r²SCAN+U, harmonic, at constant volume predicts that Cd3MnO4 (Pm-3m, #221) (element: O) has a harmonic heat capacity at 298 K by r2SCAN+U of 176.8 J/(mol K). r²SCAN+U, harmonic, at constant volume predicts that Li2TiO3 (Imm2, #44) has a harmonic heat capacity at 298 K by r2SCAN+U of 109.8 J/(mol K). When Li2TiO3 (C2/c) is measured, the heat capacity is 111.1 J/(mol K) (298.15 K, National Bureau of Standards selected value). r²SCAN+U, harmonic, at constant volume gives LaCu2O4 (C2/c, #15) a harmonic heat capacity at 298 K by r2SCAN+U of 138.6 J/(mol K).